Calculated properties

HSE06 with spin–orbit coupling gives p-type conduction in TiSnO4 [Cmmm] a maximum power factor divided by relaxation time at 300 K of 5.2 ×10¹⁰ W/(m K² s), a maximum power factor divided by relaxation time at 600 K of 14 ×10¹⁰ W/(m K² s) and a maximum power factor divided by relaxation time at 900 K of 27 ×10¹⁰ W/(m K² s).

r2SCAN+rVV10 gives alpha-PbO [P4/nmm] a m_e* of 0.34 m₀.

DFT (r2SCAN) gives the (100) surface plane of yttrium oxyfluoride (YOF) [Pnma] (F-terminated, with Y beneath) an E_SS − E_V (filled surface states) of 0.28 eV, a depth of empty surface states below the conduction band minimum of 1.16 eV and an isotropic surface stress f (tensile positive) of 1.0 N/m.

DFT (PBEsol) gives Au4CuIn [C2/m] a wavenumber of the lowest-lying optical phonon at the Brillouin zone centre (negative if imaginary) of 49.26 cm^-1.

hybrid DFT (HSE06) predicts that lithium gallate (LiGaO2) [I-42d] has a formation enthalpy of -2.1 eV per atom.

DFT (PBEsol) gives Heusler-type trimanganese silicide (-1.2% uniaxial strain along [001]) (remark: doubtful) a V/N of 11 Å^3/atom. In experiments on unstrained Mn3Si (Fm-3m), the volume is 11.71 Å³/atom (diffraction).

DFT (r2SCAN) predicts that ordered Ga0.8Al0.2 [P4/mmm] has an average Bader volume per Ga atom of 21.0 Å³ and an average Bader volume per Al atom of 11.8 Å³.

DFT (r2SCAN) predicts that ScMg2Au [F-43m] has a Sc 3d contribution to N(E_F) in states per eV per Sc atom of 1.08 and an Au 5d contribution to N(E_F) in states per eV per Au atom of 0.051.

MACE-MPA-0 (machine-learned potential) gives TaFe2B [Cmcm] a formation enthalpy of -0.5 eV per atom.

DFT (r2SCAN) predicts that BaAg2Zn3 [P6/mmm] has an Im ε_inter at ħω = 3 eV of 5.0 and an Im ε_inter at ħω = 5 eV of 5.1.

DFT (r2SCAN) predicts that a neutral Hf-on-Co antisite (10-fold site) in HfCoSn [P-62c] (36-atom cell) (remark: doubtful: this method may have relaxed the cell to another structure than the given one) has a density of states within about 0.4 eV of the Fermi energy of 0.430 states/eV per atom.

hybrid DFT (HSE06) predicts that GaAl2BAs4 [Pmm2] has a calculated largest gap near E_F of 1.400 eV and a calculated E_LUMO − E_HOMO of 1.400 eV.

DFT (r2SCAN) predicts that Fe5GaGe2 [I4/mmm] has a shear modulus G of 59.3 GPa, an E-modulus of 155 GPa, a Poisson ratio of 0.31, a density of 7.98 g cm⁻³, a bulk modulus −V(∂P/∂V) of 134 GPa and an A_U of 1.1.

DFT (r2SCAN) predicts that V2Ga5 on Ge(110) has an interfacial energy σ of 1.02 J m⁻².

r2SCAN with spin–orbit coupling gives holes in Cd4Al6MoO16 [I-43m] (remark: The holes are so heavy that they may hop rather than move in bands, which the calculation assumes) a thermopower S with 1e+18 carriers/cm³ at 900 K of 870 μV K⁻¹, a thermopower S with 1e+19 carriers/cm³ at 900 K of 672 μV K⁻¹, a thermopower S with 1e+20 carriers/cm³ at 900 K of 473 μV K⁻¹ and a thermopower S with 1e+21 carriers/cm³ at 900 K of 275 μV K⁻¹.

hybrid DFT (HSE06) predicts that Co(VO)2(PO4)2 [P21/c] has a max. abs. magnetic moment per Co atom (within atomic spheres) of 2.62 μ_B and a max. abs. magnetic moment per V atom (within atomic spheres) of 0.74 μ_B.

r2SCAN with HSE06 band edges predicts that Li on Sr's site in Sr6SnO8 [Fm-3m] (in the growth that favours it most) (remark: further charges may be stable) has a defect formation energy E^f for a mid-gap Fermi level of 0.91 eV.

DFT (r2SCAN) predicts that Sr2MgCu2Zn [Ibam] has a mean Bader charge on strontium atoms of 1.23 e, a mean Bader charge on magnesium atoms of 1.30 e, a mean Bader charge on copper atoms of -1.69 e and a mean Bader charge on zinc atoms of -0.38 e.

DFT (r2SCAN) predicts that Ce2CuIn8 [P4/mmm] has a magnetic moment per atom of 0.0 μB/atom.

DFT (r2SCAN) predicts that La3Au3Zn8 [Immm] has a calculated band gap with SOC of 0.00 eV.

r2SCAN with HSE06 band edges gives an oxygen-for-antimony substitution in Y3Au3Sb4 [I-43d] (remark: further charges may be stable) a (−1/+1) transition level above the valence band of 0.50 eV, a (−1/+1) transition level below the conduction band of 0.47 eV, a (−2/−1) double acceptor level above the valence band of 0.77 eV, a (−2/−1) double acceptor level below the conduction band of 0.20 eV, a (−3/−2) triple acceptor level above the valence band of 0.90 eV and a (−3/−2) triple acceptor level below the conduction band of 0.07 eV.

r2SCAN+rVV10 predicts that the Ga(010)–YB6(111) interface has a reversible work per unit area to separate the interface into two free surfaces of 1.36 J m⁻², an interfacial work of adhesion (bounded above by 2γ of the metal) of 1.36 J m⁻², a contact angle of 88 deg and an interfacial distance of 1.82 Å.

hybrid DFT (HSE06) predicts that W3Zn2CdGa6 [Fmmm] has a V/N of 15 Å^3/atom.

r2SCAN+rVV10 predicts that Ti2VTe4 [C2/m] has an abs(m_spin) on Ti (SOC) of 0.73 μ_B, an abs(m_spin) on V (SOC) of 2.38 μ_B and a net spin moment with SOC of 0.98 μB per formula unit.